Simulation summary

crystal  symmetry  case  measured  functional  remark  theoretical band gap [eV]
Cl2 Cr1 F1 In1  P4/mmm, No. 123  ↑↑↓  -  HISS  doubtful  2.02
La1 Rh1 Si2  R-3m, No. 166  -  La1 Rh1 Si2 (oC16 (CeNiSi2 type), Cmcm): band gap = 0 eV (a metal, no gap)  vdW-DF3-opt1  -  0.00
HfV5  P-3m1  on the lattice of NbV5  -  DFT-HSE06  -  0.00
ordered Zr0.5Ti0.5O2  P-42_1m, No. 113  uniaxial [001] strain of -1%  unstrained Zr0.5Ti0.5O2 (alloy, Pbcn): band gap = 3.65 eV (diffuse reflectance at room temperature)  DFT-HSE06  -  3.93
Al1 Cu4 Ga3 Se8  P1, No. 1  -  -  DFT-HSE06  -  1.56
Br6 Pb1 Tl1 V1  P312, No. 149  -  -  DFT-HSE06  -  2.07
ordered Cd0.75Zn0.25Se  P-43m, No. 215  lattice parameters set to Cd3ZnS4 values  -  DFT (LDA)  -  0.78
Co4P4Se3S  R3  +2% biaxial strain in the (11-20) plane  -  DFT-HSE06  -  1.55
Ag2 Ca1 S4 Si1  Pmn2_1, No. 31  -  -  DFT-HSE06  -  3.02
fluorite-type CoF2  -  -  -  r2SCAN+U  -  4.70
B4 Cr3 Si1 V1  Imm2, No. 44  -  -  DFT-r2SCAN  -  0.00
Ba1 Ho2 O5 Zn1  Pnma, No. 62  -  -  HSE06+D3  4f levels left out  4.73
Pd2 Ti4 Zn5  P2/m, No. 10  -  -  DFT-r2SCAN  -  0.00
Cu2 O4 Sc1  C2/c, No. 15  -  -  DFT-HSE06  -  1.92
Hf4 Ni1 Zn1  Cmmm, No. 65  lattice parameters set to Hf4PdZn values  -  DFT-PBEsol  -  0.00
Cl3 Pa1  Cmcm, No. 63  -  -  DFT-HSE06  -  1.38
stannite Cu2ZnSiTe4  I-42m  -3% uniaxial strain along [110]  unstrained Cu2ZnSiTe4 (tetragonal, I-42m): band gap = 1.47 eV  DFT-HSE06  -  0.87
Ni5SnO4(BO3)2  Pnma  -  -  DFT-HSE06  -  4.33
O4 Si1 Zn2  R-3, No. 148  -  band gap = 5.4 eV (willemite)  PBE0  -  5.53
Au2 La5 Zn1  I4/mcm, No. 140  -  -  DFT-r2SCAN  -  0.00
Ta2W3Co4  P-3m1  -  -  PBEsol+SOC  -  0.00
As4 Ir1 Rh3 Sr2  P-4m2, No. 115  -  -  DFT-HSE06  -  0.00
N1 O1 V1 Y1  P4/mmm, No. 123  -  -  DFT-HSE06  -  1.92
Au2 Cu2 Ge1  C2/m, No. 12  -  -  DFT-HSE06  -  0.00